Calculated properties

Task: estimate the r2SCAN+rVV10 result for LiCuZrS3 [Cmc21].
Answer: net magnetic moment μ 0.00 μB/atom

Q: What does SevenNet-l3i5 (machine-learned potential) give for CoNiAl [I4mm] (+1.5% uniaxial strain along [110]) (remark: doubtful: it relaxed to a cell whose proportions differ from the given one's by over 8%)?
A: The E_strain is 1.137 meV/atom and the σ_uniaxial (tensile > 0) is 2.061 GPa.

Q: What does GGA-PBEsol give for delafossite InAgO2 [R-3m] (at a pressure of 5 GPa)?
A: The cell volume per atom is 14.1 Å^3/atom.
Measurements on InAgO2 (R-3m) at ambient pressure find a volume of 14.63 Å³/atom (diffraction).

Q: What does HSE06, with the vacuum from r2SCAN+rVV10 give for TaCu3Te2Se2 (100) [Cmm2]?
A: The surface HSE06 ionization potential is 4.78 eV and the surface hybrid-functional (HSE06) electron affinity at the most stable facet is 3.01 eV.

Task: estimate the r²SCAN result for rock-salt RbF (001) (5.7 Å thick film).
Answer: E_surf 0.19 J m⁻²

Q: What does isotropic Eliashberg theory in r2SCAN give for Hf2CN [R-3m]?
A: The isotropic Eliashberg T_c is 1.4 K.

Q: What does r2SCAN+U give for VNaCs2F6 [R-3m]?
A: The G-modulus is 18 GPa and the tensile modulus is 48 GPa.

Q: What does GGA-PBEsol give for Re2TaTi [P4mm]?
A: The Debye characteristic temperature from elastic data is 352.7 K.

Q: What does DFT-LDA give for a 2D form of PtO2 (2L, θ = 180°, O aligned over a deeper O atom)?
A: The ionization energy is 6.97 eV.

Q: What does r²SCAN give for Rb3CuAg2Sb2 [C2/m]?
A: The net magnetic moment μ is 0.00 μB/atom.

Task: estimate the PET-OMAD-S (machine-learned potential) result for rutile MgF2 [P4_2/mnm].
Answer: softest optical mode frequency at q = 0 (negative if unstable) -31.96 cm-1

Task: estimate the GGA-PBEsol result for SnPd2Li [Fm-3m].
Answer: N(E) within ~0.2 eV of E_F 0.399 states/eV per atom, average v_F 8.626 10⁵ m/s, modulus of rigidity (Hill average) 24.26 GPa, polycrystalline Young's modulus (Hill) 68.38 GPa, stiffness matrix element C11 131.1 GPa and stiffness matrix element C12 123.3 GPa

Q: What does r2SCAN+rVV10 give for LuRb3P2 [Ibam]?
A: The crystallographic density D_x is 3.85 g/cm^3, the formation energy ΔE_cp relative to the most competing phases is 9 meV/atom and the cohesion energy is 3.16 eV/atom.

Q: What does GFN1-xTB (tight binding) give for Ge2SiC [P-4m2] (+1.5% biaxial strain in the (001) plane)?
A: The cell volume per atom is 18.3 Å^3/atom.

Q: What does r2SCANh give for Mg2ZrTiO6 [R3]?
A: The E_f is -3.33 eV/atom.

Task: estimate the r²SCAN result for In2WN4 [Fd-3m].
Answer: net magnetic moment μ 0.00 μB/atom

Task: estimate the LAK result for Al2OsRu [P4/mmm].
Answer: cell volume per atom 13.6 Å^3/atom

Q: What does r²SCAN give for LaI [R-3m]?
A: The E_f is -1.19 eV/atom.

Q: What does GGA-PBEsol give for CuMo [P4/mmm] (remark: doubtful)?
A: The resistivity ρ at 300 K is 10.2 μΩ-cm.

Q: What does r²SCAN give for ReBiCs2O6 [R3m]?
A: The E_f is -1.69 eV/atom.

Task: estimate the HSE result for KBiO2 [C2/c].
Answer: calculated energy gap 2.62 eV

Q: What does GGA-PBEsol give for Sn2SiGeO8 [Immm]?
A: The direction-averaged hole mass m_h (harmonic mean) is 1.387 m_0.

Task: estimate the r²SCAN result for Te4S [P3_221].
Answer: E_f 0.02 eV/atom

Q: What does GGA-PBE give for V2ZnB2 [P-6m2]?
A: The net magnetic moment μ is 0.00 μB/atom.

Q: What does HSEsol give for NaK3S2 [P2_1/m]?
A: The calculated energy gap is 3.45 eV.

Task: estimate the r²SCAN result for TiAl [P-6m2] (3 + 3 superlattice).
Answer: N(E) within ~0.4 eV of E_F 0.855 states/eV per atom, orientationally averaged unscreened plasma frequency 4.390 eV, bare in-plane plasma frequency ω_p,ab 4.887 eV, intraband plasma frequency ω_p (E ∥ c) 3.168 eV, ⟨ρλ⟩ (orientational average) 10.03 10⁻¹⁶ Ω m² and product of resistivity and electron mean free path in the ab plane 8.385 10⁻¹⁶ Ω m²

Q: What does GGA-PBE give for β-Zr?
A: The N(E) within ~0.2 eV of E_F is 1.844 states/eV per atom, the average v_F is 4.062 10⁵ m/s and the E − E_hcp is 83.95 meV/atom.

Task: estimate the r²SCAN result for tetragonal perovskite TaNaO3.
Answer: bulk modulus 155 GPa

Q: What does PBE0@PBE give for GaAlIn2O6 [Cm]?
A: The calculated energy gap is 4.55 eV.

Task: estimate the GGA-PBEsol result for Pt3BaP [I4mm].
Answer: crystallographic density D_x 13.28 g/cm^3 and DOS at the Fermi level 0.85 per eV per atom

Task: estimate the MACE-MPA-0 (machine-learned potential) result for SnSrNa2O4 [P-6m2].
Answer: modulus of rigidity (Hill average) 16.89 GPa, polycrystalline Young's modulus (Hill) 46.42 GPa, stiffness matrix element C11 78.87 GPa, stiffness matrix element C12 74.06 GPa, stiffness matrix element C13 26.97 GPa and stiffness matrix element C33 141.7 GPa

Q: What does r²SCAN give for Pt2MoW [Pmm2] (spin polarization neglected)?
A: The G-modulus is 155 GPa and the tensile modulus is 399 GPa.